crystal; symmetry; case; method; remark; result; experimental value
Bi₄O₇; No. 2; -; r²SCAN; -; "rms displacement of Bi along the a axis at 298 K 0.081 angstrom; square root of the b-axis mean-square displacement of Bi at 298 K 0.091 angstrom; u_rms,∥c(Bi, 298 K) 0.085 angstrom; rms displacement of O along the a axis at 298 K 0.114 angstrom; square root of the b-axis mean-square displacement of O at 298 K 0.120 angstrom; u_rms,∥c(O, 298 K) 0.104 angstrom"; -
amorphous Nb16La14Te70 oxide; -; -; r2SCAN with HSE06's shift; a learned potential made the glass; "computed band gap energy by the Tauc method 3.793 eV; n (λ = 633 nm) 2.128"; -
Ca₄Ti₃O₁₀; No. 139; -; r²SCAN; "has imaginary modes; without LO-TO splitting"; maximum zone-center phonon frequency (no LO-TO splitting) 798 cm⁻¹; -
AuAgIn₂; No. 156; at 3 GPa; TPSS; doubtful; mean Fermi speed 9.661 10⁵ m/s; -
LaRuSi; No. 129; -; r²SCAN; -; "(1/ρ)(dρ/dT) at 300 K 0.36 % per K; resistivity ρ at T = 77 K 9.9 μΩ-cm; resistivity of a 8 nm nanowire along the most favorable of the three axes at 300 K 55 μΩ-cm; current-weighted average electron MFP ⟨ℓ⟩ at 300 K 3.1 nm; Drude scattering time τ at 300 K 7.3 fs; κe (Wiedemann–Franz, 300 K) 14 W m-1 K-1"; -
CuHgSI; No. 33; -; r2SCAN+rVV10 and r2SCAN; -; "frequency of the most intense IR-active phonon 330 cm⁻¹; integrated molar absorption coefficient of the strongest IR band 140 km/mol; summed IR intensity ΣI_IR 356 km/mol; highest polar longitudinal optical phonon frequency 352 cm⁻¹"; -
LaRhS₃; No. 62; -; r²SCAN; -; "hull distance 8 meV per atom; cohesive energy per atom 5.21 eV/atom; mass density 5.73 g/cm³"; -
ordered Mg₀.₅Cd₀.₅O; No. 160; -; r²SCAN; -; "hydrostatic pressure coefficient of the energy gap 6.2 meV/GPa; computed V(dE_g/dV) -0.68 eV; computed hydrostatic deformation potential of the lowest direct gap (dE/d ln V) -0.68 eV; bulk modulus (K) 110 GPa"; -
SrPd₂(100) (Fd-3m)/HfN(100) (Fm-3m); -; -; r2SCAN+rVV10; -; "W_sep 2.03 J/m^2; shortest distance across the interface 2.29 angstrom; V_CPD 1.68 eV"; -
ordered AlP₀.₈As₀.₂; No. 166; -; LDA; -; formation energy from the elements -0.4 eV/atom; -
M-Nb₂O₅; -; +1% uniaxial strain along [110]; r2SCAN+SOC; -; average volume per atom 14 Å3/atom; unstrained Nb2O5 (I4/mmm): volume 14.29 Å³/atom (diffraction)
CoRhPd₂; No. 187; -; r²SCAN; -; bulk modulus B0 201 GPa; -
Ag₂MgSnS₄; No. 111; Sn-on-Mg antisite defect (Sn_Mg); r2SCAN with HSE06 band edges; further charges may be stable; "ZPL energy for electron capture by the +2 charge state 0.82 eV; Franck–Condon relaxation energy on electron trapping by the +2 charge state 0.47 eV; mean energy of the phonons coupled to electron capture by a center of charge +2 28 meV; lower-bound estimate of the Huang–Rhys parameter S for electron trapping in charge state +2 16.9; classical barrier for electron capture by multiphonon emission at a center of charge +2 0.07 eV"; -
Y2Pt4InGe3; P-4m2; -; r²SCAN; -; "per-atom electron population of the occupied Y(4d) states 2.0; centre of gravity of the occupied Y 4d states with respect to the Fermi energy -2.79 eV; per-atom electron population of the occupied Pt(5d) states 9.0; centre of gravity of the occupied Pt 5d states with respect to the Fermi energy -3.93 eV; per-atom electron population of the occupied In(5s) states 1.1; centre of gravity of the occupied In 5s states with respect to the Fermi energy -6.49 eV"; -
Cs2SiH6; Fm-3m; -; PBEsol; -; "hole conductivity effective mass (directional harmonic mean) 1.742 m0; Voigt–Reuss–Hill shear modulus 9.56 GPa; Young's modulus (Voigt–Reuss–Hill average) 24.66 GPa; elastic stiffness constant C11 31.28 GPa; elastic stiffness constant C12 13.67 GPa"; -
Pb3TeSe8; R-3m; -; HSE12; -; computed band gap Eg 0.0 eV; -